First-principles data

We ran r2SCAN+rVV10 on BiLa4PS2 (P2/m, no. 10) and found that its shortest La–S bond length is 2.94 angstrom, its shortest La–P bond length is 3.02 angstrom and its shortest La–Bi bond length is 3.16 angstrom.
When LaCo6Ge4 (P-6m2) is calculated with DFT (r2SCAN), the maximum ρλ over the transport axes is 48.6 ×10⁻¹⁶ Ω m².
We ran hybrid DFT (HSE06) on the Ga 2p3/2 photoelectron line of AlGa3N4 (Cm, no. 8) and found that its core-level binding energy referenced to the VBM is 1112.26 eV.
We ran r2SCAN+rVV10 on Ga2MgSeTe3 (P1, no. 1) and found that its C11 is 49.0 GPa, its C12 is 21.4 GPa, its C13 is 29.1 GPa, its C22 is 48.6 GPa, its C23 is 28.9 GPa and its C33 is 48.8 GPa.
When BaSr2Zn4 (Immm, no. 71) is calculated with DFT (r2SCAN), the volume-specific absorption cross-section σ_abs/V of a small sphere in H₂O (400–700 nm) is 43 μm²/μm³ and the volume-specific absorption cross-section σ_abs/V of a small sphere in H₂O (700–1350 nm) is 5.4 μm²/μm³.
When chalcopyrite silver aluminum sulfide is calculated with PET-OMAD-S (machine-learned potential), the mean atomic volume is 20.7 Å3/atom. In experiments on it, the volume is 20.80 Å³/atom (diffraction).
When a Vac(Ga)^{0} center in CGaMo2 MAX phase (Ga-rich) is calculated with DFT (r2SCAN), the energy of formation with atoms fixed at their unrelaxed positions is 1.84 eV and the total magnetic moment change ΔM is 0.0 μ_B.
When CuHfS3Tl (Cmcm, no. 63) is calculated with DFT (r2SCAN), the theoretical density is 7.00 g/cm^3, the E_hull (compound itself excluded from the hull) is -66 meV per atom and the cohesive energy (E_coh) is 4.70 eV/atom.
When the iron digermanide(20-1) surface (C2/m, no. 12) (top layer Ge, then Ge and Fe) is calculated with DFT (r2SCAN), the outward relaxation of surface Ge atoms relative to the slab center is -0.10 angstrom.
We ran DFT (r2SCAN) on Ag2AuBa8Rh (P2/m, no. 10) and found that its theoretical density is 4.63 g/cm^3.
We ran hybrid DFT (HSE06) on a neutral Cu interstitial in Ga7P6As (R3m) (42-atom cell, from the pure elements) (remark: doubtful: it includes the strain energy of another functional's geometry) and found that its defect formation energy is 2.39 eV.
When La2Fe2O7 (Fd-3m) is calculated with hybrid DFT (HSE06), the calculated band gap in one spin channel is 3.20 eV.